The element boron has an electron affinity of 0.28 eV.

The element carbon has an electron affinity of 1.26 eV.

The electron affinity of nitrogen is not positive, as its atom forms no stable anion.

What is the electron affinity of oxygen? It is 1.46 eV.

The electron affinity of fluorine is 3.40 eV.

The electron affinity of neon is not positive, as its atom forms no stable anion.